Lu has an electron affinity of 23 kJ/mol. What is the electron affinity of Hf? It is 17 kJ/mol. In the gas phase, Ta has an electron affinity of 32 kJ/mol as a free atom. The electron affinity of W is 79 kJ/mol. The measured electron affinity of Re is 5.8 kJ/mol. The element Os has an electron affinity of 104 kJ/mol.